Simulation summary

| Formula | Space group | System | Functional | Volume [Å³ per atom] | measured |
|---|---|---|---|---|---|
| ZrSiS | P4/nmm | -3% biaxial strain in the (110) plane | DFT-PBEsol | 16 | unstrained ZrSiS (P4/nmm): volume = 16.95 Å³/atom (diffraction) |
| ordered MgSn0.5Ge0.5N2 | Pc, no. 7 | - | DFT-r2SCAN | 13 | - |